Simulation summary

## CsPbCO3F [P-6m2]
SevenNet-0 (machine-learned potential) results
atomic volume: 18.7 Å3/atom
experiment: volume 18.35 Å³/atom (293 K, diffraction)

## K2IrTaO6 [No. 225]
DFT-r2SCAN results
atomic volume: 12.2 Å3/atom

## TiNb2O6 [No. 150]
DFT-r2SCAN results
atomic volume: 11.2 Å3/atom

## Yb2Co12P7 [No. 174]
DFT-r2SCAN results
atomic volume: 11.7 Å3/atom
experiment: volume 12.04 Å³/atom (diffraction)